According to r²SCAN, CaIr6Ge3Si (P-6m2) has a closest Ir–Si contact distance of 2.44 Å, a closest Ir–Ge contact distance of 2.45 Å and a closest Ca–Ge contact distance of 3.06 Å.
According to r²SCAN, AgIrF5 (C2/c) has a C46 of 1.8 GPa.
In experiments on LaAlO3 (R-3c), the band gap is 5.6 eV (single crystal, optical measurement). According to DD-r2SCANH, LaAlO3 (Imma) has a computed minimum direct band gap of 6.125 eV.
According to r²SCAN, Sr5In2Ge (I4/mcm) has a bulk resistivity times mean free path along the axis where the product is largest of 110 ×10⁻¹⁶ Ω m² and a degree of spin polarization of the current of 5 %.
According to HSE06, C6H6NO6P (P21) has a computed bandgap energy of 3.75 eV.
According to r2SCAN+rVV10, C14H15ClN2OPd (P-1) has a closest H–O contact distance of 0.99 Å, a closest H–C contact distance of 1.08 Å, a closest N–C contact distance of 1.30 Å, a nearest-neighbour C–C distance of 1.38 Å, a closest Pd–C contact distance of 1.98 Å and a closest H–Cl contact distance of 2.12 Å.
Experimentally, Sr2WO5 (Pna21) has a band gap of 4.0 eV (powder, UV-vis diffuse reflectance). At the GW (G0W0@r2SCAN) level, Sr2WO5 (Pnma) shows a computed bandgap energy of 4.90 eV.
According to r²SCAN, VFe2Rh5 (Pbam) has an enthalpy of formation of -0.24 eV/atom.
At the r2SCAN+U level, Fe2W2O9 (C2/c) shows a mass density of 6.98 g/cc and a decomposition energy (negative if stable) of 35 meV per atom.
At the r²SCAN level, a neutral Sr vacancy in SrPd2Au4 (I4/mmm) (28-atom cell) shows a mean radial displacement of the defect's first coordination shell (positive outward) of -0.044 Å and a maximum displacement of a host atom from its unrelaxed position of 0.255 Å.
According to r²SCAN, InB5O8(OH)2 (C2) (at 600 K) has a median mean free path of heat-carrying phonons of 31 nm, a median vg of heat-carrying phonons of 4.5 km s⁻¹ and a median heat-carrier lifetime of 6.3 ps.
At the r2SCAN+rVV10 level, Mg(NO3)2·6H2O (P21/c) shows an electron effective mass of 23.00 m₀.
At the r2SCAN+U level, BaCaVF6 (P-31c) (remark: has imaginary modes) shows a largest imaginary phonon frequency of -21 cm⁻¹ and a maximum phonon frequency of 482 cm⁻¹.
At the r²SCAN level, Hf2Zr8Ti (C2/m) shows a number of 5d electrons per hafnium atom in filled states of 2.9, an occupied Hf 5d band center relative to the Fermi level of -1.40 eV, a number of 4d electrons per zirconium atom in filled states of 3.1, an occupied Zr 4d band center relative to the Fermi level of -1.42 eV, a number of 3d electrons per titanium atom in filled states of 2.9 and an occupied Ti 3d band center relative to the Fermi level of -1.15 eV.
According to r2SCAN with HSE06 band edges, Li2O2 (P-62m) (remark: only lower bounds) has a Fermi-level limit for hole doping measured upward from the top of the valence band of -0.58 eV.
According to r2SCAN with HSE06 band edges, a native Bi interstitial in antiperovskite Mg3BiN (in the growth that favours it most) (remark: further charges may be stable) has a defect formation energy of the +3 charge state for EF at the valence band edge of 5.96 eV, a defect formation energy of the +2 charge state for EF at the valence band edge of 6.71 eV and a defect formation energy of the +1 charge state for EF at the valence band edge of 6.57 eV.
At the r²SCAN level, half-Heusler ZrPtPb shows a net magnetic moment μ of 0.00 μ_B/atom.
According to r2SCAN+rVV10, FrInP2S7 (C2) has an electron effective mass of 1.80 m₀.
According to PET-OMat-S+D3(BJ) (machine-learned potential), La2SnCl2 (R-3m) has a lowest q = 0 optical phonon frequency ν_opt (minus sign if imaginary) of 72.55 cm⁻¹.
According to r2SCAN+U, Rb3Cu2NiF9 (P-3m1) has a spin polarization at the Fermi level of -100 %.
According to r²SCAN, YTh2MnC3 (P4/mmm) has a mean atomic volume of 18.2 Å3/atom.
According to PBEsol, Al2Pd3Zn (P4/mmm) (remark: without LO-TO splitting) has a highest-frequency Γ mode without LO–TO splitting of 312 cm⁻¹.
According to MACE-MPA-0 (machine-learned potential), CuAlTe2 (R3m) has a mean atomic volume of 28.2 Å3/atom.
According to HSE06+SOC, CB electrons in weberite-type La3TaO7 has a thermopower at room temperature for a doping level of 1e+18 cm⁻³ of -614 μV/K, a thermopower at room temperature for a doping level of 1e+19 cm⁻³ of -417 μV/K, a thermopower at room temperature for a doping level of 1e+20 cm⁻³ of -229 μV/K and a thermopower at room temperature for a doping level of 1e+21 cm⁻³ of -60 μV/K.
According to r²SCAN, Ti5Si3 on ZnTe(110) has an interfacial energy of 0.944 J/m2.
According to r²SCAN, Ni15Cu4Zn (P4/mmm) has a Fermi-level DOS projected onto Ni 3d orbitals (per eV per Ni atom) of 0.86, a Fermi-level DOS projected onto Cu 3d orbitals (per eV per Cu atom) of 0.24 and a Fermi-level DOS projected onto Zn 3d orbitals (per eV per Zn atom) of 0.018.
According to r²SCAN, Zr2Sb (Pnma) has a D(EF) with spin-orbit interaction of 0.72 per eV per atom.
According to r2SCAN+rVV10, C4H8N2O3 (P21) has a C46 of 1.2 GPa.
At the PBEsol level, NaMg4Sb3 (R-3m) shows an electron effective mass of 0.27 m₀.
According to r2SCAN+SOC, CB electrons in CuAuTeSe3 (P21/m) (remark: The undoped crystal's own electrons and holes change the coefficient by 10 μV/K or more up to 10¹⁹ per cm³ at 300 K, up to 10²⁰ at 600 K and up to 10²⁰ at 900 K, and the second set's often at heavier doping and lower temperature too. Those values hang on the gap, and on giving electrons and holes the same relaxation time. r2SCAN usually makes a gap too narrow. HSE06 gives these bands a gap of 0.37 eV) has a thermopower at 600 K for a doping level of 1e+18 cm⁻³ of -17 μV/K, a thermopower at 600 K for a doping level of 1e+19 cm⁻³ of -51 μV/K and a thermopower at 600 K for a doping level of 1e+20 cm⁻³ of -125 μV/K.
At the r²SCAN level, Zr3FeIr2ZnAl2 (Amm2) shows a g(EF) of 0.65 per eV per atom.
At the r2SCAN+SOC level, the (110) surface of RhIn2 (Fm-3m) (11.1 Å film) shows a surface energy of 1.03 J/m2.